| crystal | symmetry | case | theory | remark | result | experiment |
|---|---|---|---|---|---|---|
| BaTiSi3O9(0001) [P-6c2]/GaSe(0001) [P63/mmc] stack | - | - | r²SCAN+rVV10 with HSE06 band edges | - | valence band offset ΔEv (positive if lower in GaSe) -2.54 eV; conduction band offset ΔEc (positive if lower in GaSe) 0.738 eV | - |
| TiSi2(111) [Fddd] grown on CaPdF6(01-12) [R-3] | - | - | r²SCAN+rVV10 | this method failed a lab check: work of separation | work of separation (WoS) 3.17 J m-2 | - |
| CaMgIn | Pnma | - | r2SCAN | - | unscreened plasma energy of the conduction electrons 3.50 eV; unscreened plasma energy (minimum over polarisation directions) 3.26 eV; energy of the lowest-lying plasmon 10.99 eV; quasi-static Q_LSPR (−ε1/ε2) at 633 nm 0.46; total solar absorptance of an opaque surface 38 %; daylight transmission at 10 nm thickness 27 % | - |
| ZrCu4 | I4/m | - | r2SCAN | - | real part of the dielectric function at 633 nm -1.8; imaginary permittivity ε″ at 633 nm 22 | - |
| TiVSi2As2 | P4mm | - | r2SCAN | - | V NQCC (absolute value) 4.55 MHz; maximum vanadium nuclear quadrupole resonance (NQR) frequency 0.974 MHz; electric field gradient (EFG) Vzz at silicon nuclei -3.38 ×10²¹ V/m²; asymmetry parameter of the electric field gradient at Si 0.02 | - |
| non-crystalline HfO2-ZrO2 (molar ratio 55:45) | - | - | r²SCAN+rVV10 | a learned potential made the glass | mass per unit volume 7.589 g cm⁻³; Young's modulus E 145.791 GPa; average cation coordination number 6.435; mean bond length ⟨d⟩ 2.113 angstrom; formation energy E_f -3.699 eV per atom | - |
| (110) Fe3S surface | I-4 | 2 Fe termination above S | r2SCAN | - | on-site magnetic moment μ of the outermost Fe atoms 3.04 μ_B | - |
| Sr2CaS3 | P-3m1 | - | r2SCAN | - | ΔHf -2.45 eV per atom | - |
| YVO4 (yttrium orthovanadate) | P4/nbm | - | r2SCAN | - | shear elastic modulus 64 GPa; elastic modulus 168 GPa | YVO4 (I41/amd): Young's modulus 133 GPa |
| ScAsO3 | R3m | - | r2SCAN | - | volume per atom 14.5 Å³/atom | - |
| Hf2Mo | Cmcm | +2% uniaxial strain along [010] | MACE-MPA-0 (machine-learned potential) | - | lowest optical phonon frequency at Γ (imaginary shown as negative) 73.67 1/cm | - |
| UCl3·6H2O | P2/c | - | r²SCAN+rVV10 | - | onset of opposite-spin states below the top of the valence band 4.42 eV; E_CBM(opposite spin) − E_CBM 0.09 eV | - |
| Sr3LaCo2O8 | Cm | - | r²SCAN+U | - | energy above the hull (EAH) 0.0 meV/atom; crystal density 5.92 g cm⁻³ | - |
| WRuZn | P4/nmm | - | r2SCAN | - | CIELAB lightness 80; CIELAB red-green coordinate a* -1; CIELAB b* (+ yellow, − blue) -4; metric chroma C*ab 4 | - |
| ScGe(001) [Cmcm] grown on Ca2Al2O5(110) [Ima2] | - | - | r²SCAN+rVV10 | - | shortest nearest-neighbor distance across the interface 1.98 angstrom; interface dipole potential 2.06 eV | - |
| CsGeTaS5 | P-1 | - | PBE0 | - | computed bandgap energy 2.56 eV | CsGeTaS5 (triclinic): band gap 1.99 eV |
| CdS2O3·2H2O | P21/c | - | r²SCAN+rVV10 | - | avg. Bader charge (Cd) 1.28 e; avg. Bader charge (H) 0.64 e; avg. Bader charge (S) 1.41 e; avg. Bader charge (O) -1.33 e | - |
| CaCu3Ti4O12 | Im-3 | - | r2SCAN | - | volume per atom 10.1 Å³/atom | volume 10.09 Å³/atom (diffraction) |
| tetragonal perovskite BTO | - | - | r²SCAN+rVV10 | - | cohesion energy 6.63 eV per atom | - |
| gallium substituting for silicon at the Ag(111)/Si(111) interface | - | 1.95×10¹⁴ per cm² | r2SCAN | another sort of site lies lower; an idealized interface; this method failed its lab check | ΦBn 0.59 eV; valence-band Schottky barrier 0.19 eV | - |
| SmNbO4 | C2/c | - | r2SCAN | - | F_vib including zero-point energy at 50 K 66 meV/atom; F_vib including zero-point energy at 100 K 65 meV/atom; F_vib including zero-point energy at 200 K 55 meV/atom; F_vib including zero-point energy at 298 K 38 meV/atom; F_vib including zero-point energy at 600 K -51 meV/atom; F_vib including zero-point energy at 1000 K -223 meV/atom | - |
| Ca2MnNi3As4 | P-4m2 | - | r2SCAN | - | ΔHf -0.74 eV per atom | - |
| BaEuSn | Pnma | - | r2SCAN | - | energy above the hull (EAH) 0.0 meV/atom; E_coh 3.27 eV per atom; crystal density 5.67 g cm⁻³; formation energy E_f calculated with spin–orbit coupling (SOC) -0.780 eV per atom | - |
| CaCrSi2O6 | C2/c | - | r²SCAN+U | - | shortest Si–O bond length 1.58 angstrom; shortest Cr–O bond length 2.03 angstrom; shortest Ca–O bond length 2.29 angstrom | - |
| WCo3Al2 | P4/mmm | - | r2SCAN | - | bulk modulus B0 179 GPa | - |
| Hf3ZrC2Te2 | P3m1 | - | r2SCAN | - | a 3.531 angstrom; lattice parameter c 13.13 angstrom; crystal density 10.61 g cm⁻³; average nearest-neighbor distance 2.488 angstrom | - |
| (10-12) ErAl2Ge2 surface | P-3m1 | Ge termination above Al | r2SCAN | - | surface energy per unit area 0.72 J m-2 | - |
| Mo2C(101) [Pbcn] grown on RbN3(100) [I4/mcm] | - | - | r²SCAN+rVV10 | this method failed a lab check: work of separation | work of separation (WoS) 1.07 J m-2 | - |
| Sc2PdGa2 | C2/m | - | r2SCAN | - | real part of the dielectric function at 633 nm -3.4; imaginary permittivity ε″ at 633 nm 14 | - |
| C8H14O10S2 | P21 | - | r²SCAN+rVV10 | - | ΔHf -0.62 eV per atom | - |
| Pd8Al21 | I41/a | - | r2SCAN | - | elastic stiffness constant C11 212 GPa; elastic stiffness constant C12 93.6 GPa; elastic stiffness constant C13 82.6 GPa; elastic stiffness constant C33 192 GPa; elastic stiffness constant C44 61.6 GPa; elastic stiffness constant C66 52.7 GPa | - |
| BaYFeO4 | Pnma | - | r²SCAN+U | - | energy above the hull (EAH) 0.0 meV/atom; crystal density 5.97 g cm⁻³ | - |